## neodymium ruthenate (space group No. 227), 99Ru Mössbauer effect
r²SCAN results
ruthenium isomer shift referenced to metallic ruthenium: -0.31 mm/s
e²qQ for Ru: -1.35 mm/s
Vzz(Ru): -17.4 ×10²¹ V/m²
asymmetry parameter of the electric field gradient at Ru: 0.04

## CsHg₂InBr₄ (space group No. 1)
r2SCAN+rVV10 results
energy above the convex hull: 109 meV/atom
energy of cohesion: 2.31 eV per atom
mass density: 5.62 g/cm^3
energy of formation including the spin-orbit interaction: -0.933 eV per atom

## sodium tetraiodoaluminate (space group No. 82)
HISS+SOC results
remark: doubtful
hole conductivity effective mass (directional harmonic mean): 2.114 m₀

## Ti₂PdPt (space group No. 65)
r²SCAN results
volume: 15.4 Å³ per atom

## Ti₂Si₂O₇ (space group No. 12)
r2SCAN, with HSE06's ε∞ results
static dielectric constant ε0: 9.2

## AlSnO(BO₃) (space group No. 62)
r²SCAN results
11 component of the elastic stiffness tensor in Voigt notation: 120 GPa
12 component of the elastic stiffness tensor in Voigt notation: 49.4 GPa
13 component of the elastic stiffness tensor in Voigt notation: 76.5 GPa
22 component of the elastic stiffness tensor in Voigt notation: 269 GPa
23 component of the elastic stiffness tensor in Voigt notation: 72.6 GPa
33 component of the elastic stiffness tensor in Voigt notation: 144 GPa

## CaMg₂Ni₉ (space group No. 166)
r²SCAN results
remark: metallic, and in good metals electrons carry most of the heat
Pugh's ductility index (B/G): 2.00
longitudinal sound velocity: 5.90 km/s
transverse sound velocity: 3.23 km/s
average sound speed v_avg: 3.60 km/s
TD: 456 K
minimum lattice thermal conductivity: 1.2 W m-1 K-1

## Ti₄ON₃ (space group No. 221)
r²SCAN results
Vzz(O): 0.00 ×10²¹ V/m²
Vzz(N): -0.04 ×10²¹ V/m²

## Mg₂NbN₃ (space group No. 44)
DD-r2SCANH with spin-orbit coupling results
Eg^dir − Eg (DD-r2SCANH): 0.53 eV

## SrTiO3 (space group Imma), (121) surface, ending in O over SrTiO, from the bulk band edges
r²SCAN results
surface IP: 6.42 eV
experimental value: SrTiO3 (cubic perovskite, Pm-3m): surface ionisation energy = 7.5 eV ((001) face, photoelectron spectroscopy)

## glassy silicon magnesium oxide (Si₀.₉₄Mg₀.₀₆O₁.₉₄)
HSE06 results
remark: a learned potential made the glass
calculated gap with tail states: 6.105 eV

## Li₂PbThSe₄ (space group No. 10)
r2SCAN+rVV10 results
hole effective mass at 19° from the c* axis: 0.40 m₀
mh* (∥ b): 0.59 m₀
effective mass of holes at 19° to the a-axis: 3.5 m₀

## Tl₃Mg₂VF₉ (space group No. 164)
r2SCAN+U results
Vzz(Mg): 0.033 ×10²¹ V/m²
asymmetry parameter of the electric field gradient at Mg: 0.00
Mg NQCC (absolute value): 0.158 MHz
Mg NQR frequency ν_NQR (highest line): 0.047 MHz
Vzz(V): -0.089 ×10²¹ V/m²
asymmetry parameter of the electric field gradient at V: 0.00

## Y₈ZnTe₄Se₃ (space group No. 166)
r2SCAN+rVV10 results
remark: metallic, and in good metals electrons carry most of the heat
Pugh's ductility index (B/G): 1.77
longitudinal sound velocity: 4.50 km/s
transverse sound velocity: 2.55 km/s
average sound speed v_avg: 2.84 km/s
TD: 283 K
minimum lattice thermal conductivity: 0.60 W m-1 K-1

## YHfTaO6 (space group P42nm)
MACE-MPA-0+D3(BJ) (machine-learned potential) results
lowest Γ-point phonon frequency excluding acoustic modes (imaginary reported as negative): 67.10 cm-1

## Rb₂KPuBr₆ (space group No. 14)
r2SCAN+rVV10 results
energy above the convex hull: 27 meV/atom
energy of cohesion: 3.51 eV per atom
mass density: 4.15 g/cm^3
energy of formation including the spin-orbit interaction: -1.977 eV per atom

## Cs₂TlRuCl₆ (space group No. 225)
r2SCAN+rVV10 results
energy above the convex hull: 18 meV/atom
energy of cohesion: 3.41 eV per atom
mass density: 4.32 g/cm^3
energy of formation including the spin-orbit interaction: -1.542 eV per atom

## Fr2NaGdI6 (space group Fm-3m)
r2SCAN+rVV10 results
first-neighbor distance r(Gd–I): 3.02 Å
first-neighbor distance r(Na–I): 3.07 Å
first-neighbor distance r(Fr–I): 4.31 Å

## AGGS (space group No. 82), vacancy on the S sublattice (V_S), defect formation energy minimized over growth conditions
r2SCAN with HSE06 band edges results
formation energy in the +2 charge state with the Fermi level at the valence band maximum: -0.05 eV
formation energy in the +1 charge state with the Fermi level at the valence band maximum: 1.19 eV
formation energy in the 0 charge state with the Fermi level at the valence band maximum: 1.53 eV
formation energy in the -1 charge state with the Fermi level at the valence band maximum: 3.42 eV
formation energy in the -2 charge state with the Fermi level at the valence band maximum: 5.94 eV

## AuInSe₂ (space group No. 113)
r2SCAN+rVV10 results
in-plane (ab) electron effective mass: 0.92 m₀
effective electron mass in the c direction: 1.4 m₀

## ordered Ba₀.₅Ca₀.₅Hf₀.₅Zr₀.₅O₃ (space group No. 216)
r²SCAN results
mean atoms-in-molecules (AIM) charge on Ba: 1.57 e
mean atoms-in-molecules (AIM) charge on Ca: 1.67 e
mean atoms-in-molecules (AIM) charge on Hf: 2.69 e
mean atoms-in-molecules (AIM) charge on Zr: 2.66 e
mean atoms-in-molecules (AIM) charge on O: -1.43 e

## kononovite (NaMg(SO₄)F)
HSE06 results
calculated Eg^dir: 7.88 eV
calculated band-gap energy (incl. SOC): 7.88 eV

## wurtzite-stannite Cu2CdGeS4 (space group Pmn21)
HSE06 results
calculated Eg^dir: 1.72 eV
experimental value: band gap = 2.05 eV (orthorhombic)

## MgV₂O₂F₆ (space group No. 1), 300 K
r2SCAN+U results
lattice heat conductivity: 3.4 W m-1 K-1
isotopically pure lattice thermal conductivity: 3.4 W m-1 K-1
lattice thermal conductivity κL for 100 nm grains: 2.7 W m-1 K-1
lattice thermal diffusivity: 1.4 mm²/s
isochoric heat capacity per unit volume: 2.40 MJ/(m³ K)
heat-capacity-weighted anharmonic linewidth-to-frequency ratio in percent: 2.9